Simulation summary

Task: estimate the r2SCAN result for CuCdAlS3 (100) in Cm, no. 8 (remark: may be polar).
Answer: surface energy γ 0.61 J m⁻²

Task: estimate the r2SCAN result for half-Heusler TiNiSn in F-43m.
Answer: energy above the hull (EAH) 0.0 meV atom⁻¹, atomization energy per atom 4.78 eV/atom, calculated density 7.27 g/cm3 and ΔEf with SOC -0.581 eV/atom
In the lab, TiNiSn (F-43m) shows a density of 7.14 g/cm³ (AgAsMg type, powder, X-ray density).

Task: estimate the r2SCAN result for monoclinic fergusonite LuNbO4.
Answer: low-frequency dielectric constant 20.1
Measurements on it find a static permittivity of 17.4 (ceramic, microwave frequency (GHz)).

Q: What does r2SCAN give for Ca3SnH2 in Cmcm, no. 63?
A: The 5s orbital population per Sn atom (occupied states) is 1.7, the occupied Sn 5s band centre relative to the VBM is -6.40 eV, the 5p orbital population per Sn atom (occupied states) is 4.5, the occupied Sn 5p band centre relative to the VBM is -0.93 eV, the 1s orbital population per H atom (occupied states) is 1.7 and the occupied H 1s band centre relative to the VBM is -4.10 eV.

Q: What does HSE06 give for BaSrScFeO6 in F-43m, no. 216 (remark: not the ground state)?
A: The wavenumber of the lowest-lying optical phonon at the Brillouin zone centre (negative if imaginary) is 107.1 cm⁻¹.

Task: estimate the r2SCAN result for Si(SeO3)2 in P21/c, no. 14 (at T = 300 K).
Answer: upper cut-off frequency enclosing 50% of the integrated spectral thermal conductivity κ(ω) 65 cm⁻¹ and upper cut-off frequency enclosing 90% of the integrated spectral thermal conductivity κ(ω) 169 cm⁻¹

Q: What does r²SCAN+rVV10 give for Rb6Au3IBr2 in C2/m?
A: The average volume of rubidium atoms by Bader partitioning is 29.7 Å3, the average volume of gold atoms by Bader partitioning is 53.1 Å3, the average volume of iodine atoms by Bader partitioning is 60.2 Å3 and the average volume of bromine atoms by Bader partitioning is 49.7 Å3.

Task: estimate the r²SCAN with HSE06 band edges result for substitutional sulfur on the oxygen site (S_O) in monoclinic ZrO2 (at (0.43, 0.17, 0.66) on a 4e lattice site) (remark: further charges may be stable).
Answer: zero-phonon line (ZPL) for electron capture at q = +2 2.76 eV, E_rel (e⁻ capture at q = +2) 1.98 eV, mean energy of the phonons coupled to electron capture by a center of charge +2 42 meV, Huang–Rhys factor S (lower bound, electron capture, q = +2) 47.0 and classical barrier for electron capture by multiphonon emission at a center of charge +2 0.08 eV

Q: What does r2SCAN give for ScZr2Ru4Al in R-3m, no. 166 (remark: metallic, and in good metals electrons carry most of the heat)?
A: The ratio of bulk to shear moduli (K/G) is 2.30, the P-wave velocity VP is 5.88 km s⁻¹, the shear sound velocity is 3.09 km s⁻¹, the average elastic wave velocity vm is 3.45 km s⁻¹, the Debye characteristic temperature is 408 K and the minimum phonon thermal conductivity is 1.1 W/m·K.

Q: What does PBEsol give for MgSb2O6 in C2/m, no. 12?
A: The ΔHf is -1.69 eV/atom.
When MgSb2O6 (P42/mnm) is measured, the formation enthalpy is -1733 kJ/mol (at 298 K, from the Gibbs energy and entropy).

Task: estimate the r²SCAN+rVV10 result for LiUNpSe4 in Imma, no. 74.
Answer: volume 29.2 Å³ per atom

Q: What does PBEsol give for CaBiAsO6 in P312, no. 149 (biaxially strained by -1% in the (11-20) plane)?
A: The wavenumber of the lowest-lying optical phonon at the Brillouin zone centre (negative if imaginary) is 100.4 cm⁻¹, the mean high-frequency relative permittivity is 4.382 and the isotropically averaged refractive index n(λ → ∞) is 2.093.

Task: estimate the r²SCAN+U+rVV10 result for FeHfCl6 in C2/c.
Answer: first-neighbor distance r(Hf–Cl) 2.44 Å and first-neighbor distance r(Fe–Cl) 2.47 Å

Q: What does r2SCAN give for La2Zn2Sn3 in Cmcm, no. 63?
A: The volume is 26.0 Å³ per atom.

Q: What does r2SCAN give for the (001) surface of MgCoIrS4 in Imma (no spin) (remark: may be polar)?
A: The surface energy γ is 1.05 J m⁻².

Q: What does r²SCAN + SOC give for conduction electrons in BaAuScSe3 in P21/m, no. 11 (remark: The undoped crystal's own electrons and holes change the coefficient by 10 μV/K or more up to 10¹⁹ per cm³ at 600 K and up to 10¹⁹ at 900 K, and the second set's often at heavier doping and lower temperature too. Those values hang on the gap, and on giving electrons and holes the same relaxation time. r2SCAN usually makes a gap too narrow. HSE06 gives these bands a gap of 0.87 eV)?
A: The S (900 K, doping 1e+18 cm⁻³) is -86 μV K⁻¹, the S (900 K, doping 1e+19 cm⁻³) is -196 μV K⁻¹, the S (900 K, doping 1e+20 cm⁻³) is -191 μV K⁻¹ and the S (900 K, doping 1e+21 cm⁻³) is -55 μV K⁻¹.

Q: What does r²SCAN+rVV10 give for a NiAl(110)/YAlO3(100) stack (remark: this method failed a lab check: a work of adhesion's change between two substrates)?
A: The ideal work of separation is 1.47 J m⁻², the adhesion energy Wad (capped at twice the metal's surface energy) is 1.47 J m⁻² and the contact angle is 105 deg.

Q: What does HISS give for RuCu4Ag4 in I4/mmm, no. 139?
A: The DOS within ~0.2 eV of EF is 0.244 states/eV per atom, the spin polarisation of the electronic states near the Fermi level is -18.57 % and the maximum local spin moment is 1.757 μ_B.

Task: estimate the r²SCAN+rVV10 result for melt-quenched amorphous Al2O3–BaO (65.3 mol% Al2O3, 34.7 mol% BaO) (remark: a learned potential made the glass).
Answer: minimum thermal conductivity at room temperature (Cahill-Pohl model) 0.99 W/m·K, Cahill-Pohl minimum thermal conductivity at high temperature 1.1 W/m·K, longitudinal wave velocity 5.65 km s⁻¹ and shear wave speed 3.06 km s⁻¹

Task: estimate the r2SCAN result for Hf4CrZn3 in P4/mmm.
Answer: ωp 2.75 eV, rms electron group velocity at EF 3.20 ×10⁵ m/s, ρ·λ 22.9 ×10⁻¹⁶ Ω m², minimum plasma frequency 1.47 eV, largest intraband plasma frequency 3.21 eV and resistivity × MFP along the best axis 17.3 ×10⁻¹⁶ Ω m²

Task: estimate the r²SCAN+rVV10 result for AuSbS2 in R-3m, no. 166.
Answer: computed energy gap 0.57 eV

Q: What does r²SCAN+rVV10 give for AgTaBr6 in C2/m?
A: The effective mass of electrons is 1.20 m0.

Task: estimate the r²SCAN + SOC result for HgGeSe in Pmn21, no. 31 (remark: The undoped crystal's own electrons and holes change the coefficient by 10 μV/K or more up to 10¹⁹ per cm³ at 600 K and up to 10²⁰ at 900 K, and the second set's often at heavier doping and lower temperature too. Those values, of which some even have their sign reversed, hang on the gap, and on giving electrons and holes the same relaxation time. r2SCAN usually makes a gap too narrow. HSE06 gives these bands a gap of 0.45 eV).
Answer: undoped electrical conductivity over relaxation time along the c axis at room temperature 0.0020 ×10¹⁸ per Ω m s, undoped electrical conductivity over relaxation time along the c axis at 600 K 0.21 ×10¹⁸ per Ω m s and undoped electrical conductivity over relaxation time along the c axis at 900 K 1.2 ×10¹⁸ per Ω m s

Task: estimate the r²SCAN+rVV10 result for GeP in R-3m, no. 166.
Answer: vib. free energy (50 K) 44 meV atom⁻¹, vib. free energy (100 K) 41 meV atom⁻¹, vib. free energy (200 K) 27 meV atom⁻¹, vib. free energy (298 K) 3 meV atom⁻¹, vib. free energy (600 K) -111 meV atom⁻¹ and vib. free energy (1000 K) -320 meV atom⁻¹

Task: estimate the r2SCAN result for YMgCuZn in F-43m.
Answer: reflectance (λ = 450 nm) 41 %, reflectance (λ = 550 nm) 30 %, reflectance (λ = 633 nm) 56 % and reflectance (λ = 650 nm) 60 %

Q: What does r2SCAN give for KBa2TlI6 in R3, no. 146?
A: The wavenumber of the lowest-lying optical phonon at the Brillouin zone centre (negative if imaginary) is 23.22 cm⁻¹, the mean high-frequency relative permittivity is 3.197, the isotropically averaged refractive index n(λ → ∞) is 1.788 and the optical birefringence (extraordinary minus ordinary) is -0.017.

Q: What does PBEsol give for β-Sn in I41/amd?
A: The volume is 26.9 Å³ per atom.
When it is measured, the volume is 27.06 Å³/atom (298 K, diffraction).

Task: estimate the r2SCAN result for CaPd8Pt4 in I4/mmm.
Answer: L* 84, CIELAB a* 2, CIELAB b* 3 and metric chroma C*ab 4

Q: What does r2SCAN give for a neutral niobium vacancy defect (Vac_Nb) (site 3 of 7) in Nb13W3 in Amm2, no. 38 (32-atom supercell, Nb-rich conditions)?
A: The E_f is 3.33 eV.

Q: What does GAM give for Cu2AlGaO4 in R-3m, no. 166 (remark: doubtful)?
A: The reciprocal of the direction-averaged inverse hole effective mass is 2.918 m0.

Task: estimate the r2SCAN result for BaZn3O4 in Cmc21.
Answer: compression modulus 107 GPa

Task: estimate the r2SCAN result for Sr2SiO3Cl2 in I4/m.
Answer: electron eff. mass (ab plane) 0.50 m0 and me* along c 0.45 m0